First-principles data

According to DFT-r2SCAN, Y3Pd4In4 [Immm] has a distance to the convex hull of 70 meV atom⁻¹, a cohesive energy of 4.27 eV atom⁻¹, a N(EF) of 0.58 per eV per atom, a bare Sommerfeld coefficient of 15.1 mJ/(mol K²) and a density ρ of 8.00 g/cm³.
According to DFT-r2SCAN, orthorhombic LuThPt2 [Amm2] has a distance to the convex hull of 10 meV atom⁻¹, a cohesive energy of 6.76 eV atom⁻¹, a N(EF) of 0.71 per eV per atom, a bare Sommerfeld coefficient of 6.68 mJ/(mol K²), a density ρ of 14.59 g/cm³ and a formation energy with SOC of -1.345 eV atom⁻¹.
At the r2SCAN+rVV10 level, a-Hf0.65Al0.35O1.82 (remark: a learned potential made the glass) shows a vibrational entropy at 300 K of 2.18 k_B per atom and a zero-point vibrational energy of 74.7 meV atom⁻¹.
At the DFT-r2SCAN level, tetragonal CoAl2 [I4/mmm] shows a distance to the convex hull of 49 meV atom⁻¹, a cohesive energy of 4.36 eV atom⁻¹, a N(EF) of 0.20 per eV per atom, a bare Sommerfeld coefficient of 1.41 mJ/(mol K²) and a density ρ of 4.88 g/cm³.
At the PBEsol+DMFT level, cubic TaCo4Cu [F-43m] shows an electronic specific heat coefficient of 38.022 mJ/(mol K²).
At the DFT-r2SCAN level, cubic Laves phase GdRh2 shows a distance to the convex hull of 0.0 meV atom⁻¹, a cohesive energy of 5.70 eV atom⁻¹, a N(EF) of 0.48 per eV per atom, a bare Sommerfeld coefficient of 3.39 mJ/(mol K²) and a density ρ of 11.33 g/cm³.
At the r2SCAN+rVV10 level, monoclinic La2PdS3 [C2/c] shows an entropy of lattice vibrations at 50 K of 32.4 J/(mol K), an entropy of lattice vibrations at 100 K of 82.2 J/(mol K), an entropy of lattice vibrations at 200 K of 161.4 J/(mol K), an entropy of lattice vibrations at 298 K of 215.4 J/(mol K), an entropy of lattice vibrations at 600 K of 316.2 J/(mol K) and an entropy of lattice vibrations at 1000 K of 391.8 J/(mol K).
At the PBEsol+DMFT level, MoSi2-type Zr2Pd (shear strain of +3% between the [110] and [001] directions) shows an electronic specific heat coefficient of 5.433 mJ/(mol K²).
According to DFT-r2SCAN, tetragonal Ba2MgPtAu [P4/nmm] has a distance to the convex hull of 57 meV atom⁻¹, a cohesive energy of 3.69 eV atom⁻¹, a N(EF) of 0.62 per eV per atom, a bare Sommerfeld coefficient of 7.30 mJ/(mol K²), a density ρ of 7.21 g/cm³ and a formation energy with SOC of -0.683 eV atom⁻¹.
According to DFT-r2SCAN, ScZrFeSi2 [C2/m] has a distance to the convex hull of 10 meV atom⁻¹, a cohesive energy of 5.50 eV atom⁻¹, a N(EF) of 0.42 per eV per atom, a bare Sommerfeld coefficient of 4.95 mJ/(mol K²) and a density ρ of 5.06 g/cm³.
When Ta2N (P63/mmc) is measured, the heat capacity is 67.8 J/(mol K) (300 K, bulk material). At the a learned potential, harmonic, at constant volume, without any electrons' part, on a structure that the potential relaxed and DFT didn't level, hexagonal ditantalum nitride (Ta2N) [P-31m] shows a harmonic phonon heat capacity at 298 K calculated with a machine-learned potential of 60.6 J/(mol K).
According to PBEsol+DMFT, Ca2Co2SiN [Immm] (-1.5% biaxial strain in the (010) plane) has an electronic specific heat coefficient of 11.034 mJ/(mol K²).
According to DFT-r2SCAN, Cr3GaC2 [P63/mmc] has a distance to the convex hull of 8 meV atom⁻¹, a cohesive energy of 4.82 eV atom⁻¹, a N(EF) of 0.51 per eV per atom, a bare Sommerfeld coefficient of 7.26 mJ/(mol K²) and a density ρ of 6.35 g/cm³.
At the DFT-r2SCAN level, cubic LiMoRuGa [F-43m] shows a heat capacity Cv at 50 K of 14.8 J/(mol K), a heat capacity Cv at 100 K of 45.6 J/(mol K), a heat capacity Cv at 200 K of 75.6 J/(mol K), a heat capacity Cv at 298 K of 87.2 J/(mol K), a heat capacity Cv at 600 K of 96.4 J/(mol K) and a heat capacity Cv at 1000 K of 98.4 J/(mol K).
According to DFT-r2SCAN, hexagonal CaNi3B2 [P6/mmm] has a distance to the convex hull of 30 meV atom⁻¹, a cohesive energy of 5.09 eV atom⁻¹, a N(EF) of 0.42 per eV per atom, a bare Sommerfeld coefficient of 5.94 mJ/(mol K²) and a density ρ of 6.03 g/cm³.
According to PBEsol+DMFT, the tetragonal VCo4Al5 (101) surface [P4/mmm] (slab thickness = 8.3 Å) has an electronic specific heat coefficient of 60.69 mJ/(mol K²).
At the r2SCAN+rVV10 level, monoclinic YMnInSe3 [P21/m] shows an entropy of lattice vibrations at 50 K of 46.8 J/(mol K), an entropy of lattice vibrations at 100 K of 109.2 J/(mol K), an entropy of lattice vibrations at 200 K of 197.4 J/(mol K), an entropy of lattice vibrations at 298 K of 253.8 J/(mol K), an entropy of lattice vibrations at 600 K of 356.4 J/(mol K) and an entropy of lattice vibrations at 1000 K of 432.6 J/(mol K).
According to PET-MAD, harmonic, on a structure that the potential relaxed and DFT didn't, Ca2Ga(CN2)2N [Cm] has an ω_upper/ω_lower of the lowest phonon gap (MLIP, 1 if none) of 1.05, a MLIP zero-point energy E_ZPE of 93.2 meV atom⁻¹ and a S_vib (298 K, MLIP) of 178 J/(mol K).
At the r2SCAN+rVV10 level, monoclinic CuAl5Te8 [C2] shows an entropy of lattice vibrations at 50 K of 87 J/(mol K), an entropy of lattice vibrations at 100 K of 210 J/(mol K), an entropy of lattice vibrations at 200 K of 393 J/(mol K), an entropy of lattice vibrations at 298 K of 519 J/(mol K), an entropy of lattice vibrations at 600 K of 753 J/(mol K) and an entropy of lattice vibrations at 1000 K of 930 J/(mol K).
At the harmonic phonons in HSE06 (as a correction to r2SCAN's) level, orthorhombic K2NaGaP2 [Ibam] shows an upper-to-lower edge frequency ratio of the lowest phonon band gap (HSE06, 1 if no gap) of 1.04, a ZPE (HSE06) of 30.7 meV atom⁻¹, a vibrational entropy at 298 K (HSE06) of 206.4 J/(mol K) and a HSE06 harmonic constant-volume heat capacity CV at 298 K of 140.4 J/(mol K).
At the DFT-r2SCAN level, BaLa2RuO7 [P21/c] shows a heat capacity Cv at 50 K of 51 J/(mol K), a heat capacity Cv at 100 K of 111 J/(mol K), a heat capacity Cv at 200 K of 190 J/(mol K), a heat capacity Cv at 298 K of 227 J/(mol K), a heat capacity Cv at 600 K of 261 J/(mol K) and a heat capacity Cv at 1000 K of 270 J/(mol K).
Measurements on FeSO4 (Cmcm) find a heat capacity of 100.6 J/(mol K) (298.15 K, calorimetry). At the r2SCAN+U level, α-iron(II) sulfate (FeSO4) shows a heat capacity Cv at 50 K of 15.0 J/(mol K), a heat capacity Cv at 100 K of 43.2 J/(mol K), a heat capacity Cv at 200 K of 76.8 J/(mol K), a heat capacity Cv at 298 K of 97.8 J/(mol K), a heat capacity Cv at 600 K of 128.4 J/(mol K) and a heat capacity Cv at 1000 K of 141.0 J/(mol K).
At the DFT-r2SCAN level, Zr6CP2 [C2/m] shows a distance to the convex hull of 30 meV atom⁻¹, a cohesive energy of 6.43 eV atom⁻¹, a N(EF) of 0.65 per eV per atom, a bare Sommerfeld coefficient of 13.68 mJ/(mol K²) and a density ρ of 6.30 g/cm³.
According to harmonic phonons in HSE06 (as a correction to r2SCAN's), BaY2O4 [Pnma] has a vibrational entropy at 298 K (HSE06) of 165.9 J/(mol K), a HSE06 harmonic constant-volume heat capacity CV at 298 K of 147.7 J/(mol K), an upper-to-lower edge frequency ratio of the lowest phonon band gap (HSE06, 1 if no gap) of 1.05, a highest zone-centre mode wavenumber from HSE06 neglecting LO/TO splitting of 579 cm⁻¹, a largest imaginary phonon frequency (HSE06, given as negative, 0 if none) of 0 cm⁻¹ and a lowest ω_opt(Γ) from HSE06 (< 0 if imaginary) of 54 cm⁻¹.
According to PBEsol+DMFT, tetragonal HfFe2In [P4/mmm] has an electronic specific heat coefficient of 34.444 mJ/(mol K²).
At the DFT-r2SCAN level, cubic Ru3PdAl4 [Im-3m] shows an average linear thermal expansion coefficient at 300 K of 8.018 ppm/°C, an average Grüneisen parameter at 300 K of 1.834, a Cp at 300 K of 182.00 J/(mol K) and a third-law entropy at 298.15 K of 197.60 J/(mol K).
At the r2SCAN+rVV10 level, orthorhombic Ag3RhCl8 [C222] shows a distance to the convex hull of 21 meV atom⁻¹, a cohesive energy of 2.86 eV atom⁻¹, a N(EF) of 0.34 per eV per atom, a bare Sommerfeld coefficient of 9.7 mJ/(mol K²) and a density ρ of 4.16 g/cm³.
According to DFT-r2SCAN, hexagonal Sc3Ru3AlGe2 [P-62m] has a distance to the convex hull of 0.0 meV atom⁻¹, a cohesive energy of 5.53 eV atom⁻¹, a N(EF) of 0.40 per eV per atom, a bare Sommerfeld coefficient of 8.55 mJ/(mol K²) and a density ρ of 7.02 g/cm³.
According to PBEsol+DMFT, delta-Al3Ni2 [P-3m1] has an electronic specific heat coefficient of 3.510 mJ/(mol K²).
According to DFT-r2SCAN, tetragonal Mg8Ru [I4/mmm] has a distance to the convex hull of 47 meV atom⁻¹, a cohesive energy of 2.21 eV atom⁻¹, a N(EF) of 0.29 per eV per atom, a bare Sommerfeld coefficient of 6.12 mJ/(mol K²) and a density ρ of 2.70 g/cm³.
At the DFT-r2SCAN level, monoclinic La6Ir3Au2 [C2/m] shows a distance to the convex hull of 27 meV atom⁻¹, a cohesive energy of 5.53 eV atom⁻¹, a N(EF) of 0.53 per eV per atom, a bare Sommerfeld coefficient of 13.6 mJ/(mol K²), a density ρ of 8.93 g/cm³ and a formation energy with SOC of -0.790 eV atom⁻¹.
At the r2SCAN+rVV10 level, amorphous Zr77Al23 oxide (remark: a learned potential made the glass) shows a vibrational entropy at 300 K of 2.10 k_B per atom and a zero-point vibrational energy of 72.9 meV atom⁻¹.